First-principles data

Y<sub>2</sub>Rh<sub>2</sub>Zn<sub>3</sub> (space group C2/m) / DFT-r2SCAN (remark: metallic, and in good metals electrons carry most of the heat) / bulk over shear modulus: 2.68 / longitudinal sound speed: 4.48 km/s / transverse sound speed: 2.24 km/s / mean sound speed: 2.51 km/s / Debye temperature: 284 K / minimum lattice thermal conductivity: 0.72 W/(m K)
Ta<sub>3</sub>Mo<sub>2</sub>Pd (space group P4/mmm) / DFT-r2SCAN (remark: metallic, and in good metals electrons carry most of the heat) / bulk over shear modulus: 3.17 / longitudinal sound speed: 4.82 km/s / transverse sound speed: 2.27 km/s / mean sound speed: 2.56 km/s / Debye temperature: 298 K / minimum lattice thermal conductivity: 0.80 W/(m K)
C<sub>11</sub>H<sub>12</sub>N<sub>4</sub> (space group P-1) / r2SCAN+rVV10 / bulk over shear modulus: 2.10 / longitudinal sound speed: 3.82 km/s / transverse sound speed: 2.06 km/s / mean sound speed: 2.30 km/s / Debye temperature: 328 K / minimum lattice thermal conductivity: 1.0 W/(m K)
Sr<sub>6</sub>Ag<sub>2</sub>Al (space group Fmmm) / DFT-r2SCAN (remark: metallic, and in good metals electrons carry most of the heat) / bulk over shear modulus: 1.54 / longitudinal sound speed: 3.21 km/s / transverse sound speed: 1.89 km/s / mean sound speed: 2.10 km/s / Debye temperature: 185 K / minimum lattice thermal conductivity: 0.34 W/(m K)
SnV<sub>2</sub>O<sub>7</sub> (space group Pa-3) / DFT-r2SCAN / bulk over shear modulus: 2.11 / longitudinal sound speed: 5.79 km/s / transverse sound speed: 3.12 km/s / mean sound speed: 3.48 km/s / Debye temperature: 404 K / minimum lattice thermal conductivity: 1.0 W/(m K)
quadruple perovskite calcium copper ruthenate / DFT-r2SCAN / bulk over shear modulus: 2.41 / longitudinal sound speed: 7.40 km/s / transverse sound speed: 3.83 km/s / mean sound speed: 4.28 km/s / Debye temperature: 589 K / minimum lattice thermal conductivity: 1.8 W/(m K) [experiment: Debye temperature 519 K (polycrystal, calorimetric, T³ term of the heat capacity)]
Ti<sub>2</sub>Co<sub>2</sub>Pt (space group P4/mbm) / DFT-r2SCAN (remark: metallic, and in good metals electrons carry most of the heat) / bulk over shear modulus: 2.31 / longitudinal sound speed: 5.44 km/s / transverse sound speed: 2.85 km/s / mean sound speed: 3.19 km/s / Debye temperature: 399 K / minimum lattice thermal conductivity: 1.1 W/(m K)
Ba<sub>2</sub>SrGa (space group P4/mmm) / DFT-r2SCAN (remark: metallic, and in good metals electrons carry most of the heat) / bulk over shear modulus: 1.49 / longitudinal sound speed: 2.75 km/s / transverse sound speed: 1.63 km/s / mean sound speed: 1.81 km/s / Debye temperature: 149 K / minimum lattice thermal conductivity: 0.26 W/(m K)